Y2CN2O2 (P63/mmc), +1.5% [0001] uniaxial strain; DFT-HSE06; calculated band gap: 5.16 eV
Bi3InS6 (P21/m); DFT-HSE06; calculated band gap: 1.38 eV
CPONCl2 (P21/c); DFT-HSE06; calculated band gap: 4.85 eV
RbK2Rh3F12 (R-3m); DFT-HSE06; calculated band gap: 3.33 eV
KSnSb (P3m1); DFT-HSE06; calculated band gap: 0.65 eV [expt.: KSnSb (P63mc): band gap = 0.54 eV (powder, diffuse reflectance)]
Ta2Mo2CN3 (P3m1), +1% [0001] uniaxial strain; DFT-r2SCAN; calculated band gap: 0.00 eV
Ni2PdZn3 (P4/mmm), in the Rh2PdZn3 lattice; DFT-HSE06; calculated band gap: 0.00 eV
rhombohedral GeSe; DFT-HSE06; calculated band gap: 0.65 eV [expt.: GeSe (Pnma): band gap = 1.0 eV (single crystal, optical absorption)]
Sr2LaRuO6 (P-1), in the Ba2LaRuO6 lattice; DFT-PBEsol; calculated band gap: 0.20 eV
high-temperature clinoenstatite (MgSiO3); DFT-HSE06; calculated band gap: 6.60 eV [expt.: MgSiO3 (enstatite, Pbca): band gap = 8.8 eV (300 K, normal-incidence specular reflectance)]
1T-Li2NiO2, ++− spin pattern; r2SCAN50; calculated band gap: 9.47 eV
ScMgAuHg (F-43m); DFT-r2SCAN; calculated band gap: 0.00 eV